Calculations on La6RuTe5 in C2/m with r²SCAN+rVV10 yield a calculated band gap E$_{g}$ of 0.0 eV.
Calculations on ZnPt$_{2}$TiSr in I-4m2 with r2SCAN meta-GGA yield a V/N of 20 A^3/atom.
With HSE06 hybrid DFT, we obtain for CrSO$_{4}$F in C2/c a largest sphere-integrated Cr moment magnitude of 2.42 μ_B.
With HSE06 hybrid DFT, we obtain for SrCuSeF in P4/nmm (+2% uniaxial strain along [110]) a lattice parameter a of 4.096 Å, a c-axis lattice parameter of 8.837 Å, a D$_{calc}$ of 5.583 g/cm³, an avg. NN distance r$_{NN}$ of 2.510 Å, a shortest F nearest-neighbour distance of 2.486 Å and a maximum first-shell F–neighbour separation r$_{max}$ of 2.486 Å. In experiments on unstrained SrCuSeF (P4/nmm), a = 4.063, c = 8.842 Å (diffraction).
With r²SCAN+rVV10, we obtain for Gd$_{2}$BiO$_{2}$ (001)/In$_{2}$S$_{3}$ (001) a minimum distance across the interface d$_{min}$ of 2.87 Å and an interface dipole Δ of -0.60 eV.
With HSE06 hybrid DFT, we obtain for GaNi$_{2}$Y in R-3m a calculated band gap E$_{g}$ of 0.0 eV.
With BEEF-vdW, we obtain for the (10-10) surface of Ru3CuAl2 in P-3m1 (3.6 Å film) a density of states N(E) averaged over approximately E$_{F}$ ± 0.2 eV of 1.341 states/eV per atom.
With r2SCAN meta-GGA, we obtain for Zr3Fe2Si4 in C2/m an enthalpy of formation of -0.7 eV per atom.
Calculations on L12 PdCo$_{3}$ with r2SCAN meta-GGA yield a D$_{calc}$ of 9.79 g/cm³.
Calculations on Pt$_{2}$NbSe$_{6}$ in C2/m with r²SCAN+D3(BJ) yield a density of states N(E) averaged over approximately E$_{F}$ ± 0.2 eV of 0.496 states/eV per atom.
Calculations on Co$_{2}$CaSiAs in I4mm with r2SCAN meta-GGA yield an enthalpy of formation of -0.6 eV per atom.
Calculations on a-Al-Si-Zr-B-O-N (cation ratio Al:Si:Zr:B = 43:38:10:9, N/(N+O) = 0.16) with r²SCAN+rVV10 (remark: a learned potential made the glass) yield a minimum thermal conductivity κ$_{min}$ at 300 K from the Cahill model of 1.3 W/(m K), a high-temperature limit of the Cahill-Pohl minimum thermal conductivity of 1.6 W/(m K), a compressional wave velocity of 6.87 km/s and a transverse sound speed c$_{T}$ of 3.89 km/s.
Calculations on MgMnRhCu in I-4m2 with r2SCAN meta-GGA (remark: metallic, and in good metals electrons carry most of the heat) yield a K/μ of 2.46, a longitudinal sound velocity of 5.12 km/s, a transverse elastic wave velocity v$_{t}$ of 2.63 km/s, an average elastic wave velocity v$_{m}$ of 2.94 km/s, a Debye temperature (Θ$_{D}$) of 363 K and a κ$_{ph}$,min of 0.99 W/(m K).
With r²SCAN+rVV10, we obtain for Mo0.25W0.75Te2 on MoSTe an E$_{b}$ of 17.52 meV Å⁻², a separation between the two sheets of 3.943 Å and an interface dipole Δ of 0.034 eV.
Calculations on Rh$_{2}$RuTi$_{3}$SiP$_{2}$ in Amm2 (spin-orbit: if heavy) with r²SCAN with the coupling to phonons yield a Sommerfeld constant from r2SCAN with any spin-orbit coupling correction included of 17.68 mJ/(mol K²).
Calculations on ZnPdIrMg in F-43m with r2SCAN meta-GGA yield a partial DOS of Ir 5d states at E$_{F}$ per eV and Ir atom of 0.64, a partial DOS of Pd 4d states at E$_{F}$ per eV and Pd atom of 0.25 and a partial DOS of Zn 3d states at E$_{F}$ per eV and Zn atom of 0.011.
Calculations on TlAsTe$_{2}$ in R3m with DFT (PBEsol) yield a lowest optical phonon frequency at Γ (imaginary shown as negative) of 46.92 cm-1.
With r2SCAN meta-GGA, we obtain for V$_{3}$PdO$_{9}$ in C2/c a valence-band hole effective mass at an angle of 2° to c of 2.4 m_e, a hole effective mass along b of 3.6 m_e and a hole effective mass m$_{h}$* at 2° from the (100) normal of 17 m_e.
Calculations on CrY$_{6}$O$_{12}$ in R-3 with r2SCAN meta-GGA yield a conduction-band effective mass parallel to the ab plane of 14 m_e and an electron effective mass m$_{e}$* along the c direction of 4.2 m_e.
With HSE06 + spin-orbit coupling, we obtain for hole carriers in MoTe$_{2}$ in P-6m2 a thermoelectric power (TEP) at 600 K with doping of 1e+18 per cubic centimetre of 590 uV/K, a thermoelectric power (TEP) at 600 K with doping of 1e+19 per cubic centimetre of 393 uV/K, a thermoelectric power (TEP) at 600 K with doping of 1e+20 per cubic centimetre of 204 uV/K and a thermoelectric power (TEP) at 600 K with doping of 1e+21 per cubic centimetre of 75 uV/K.
Calculations on Sr2Ca3Ga5Si5 in P-6m2 with r2SCAN meta-GGA yield a density of states at the Fermi level of 0.40 per eV per atom.
With PBEsol+DMFT at 300 K with a fixed double counting, we obtain for FeMnB$_{2}$ in Amm2 (double counting: fixed, bands: pbesol, kelvin: 300) a spectral weight on magnetic ions normalised to the total at the poorer edge of the DMFT energy gap, assigned 0 if there is no gap or a broad band sets it of 0.00 %.
Calculations on a TlNa$_{3}$Cs$_{2}$O$_{4}$(0 1 1) slab in P2$_{1}$/c (top layer O, then Na, from the bulk band edges) with r2SCAN meta-GGA yield an E$_{vac}$ − E$_{CBM}$ of 1.3 eV.
With r2SCAN meta-GGA, we obtain for Nb2MnSi3 in P63/mmc a magnetization M of 0.2 μB per atom.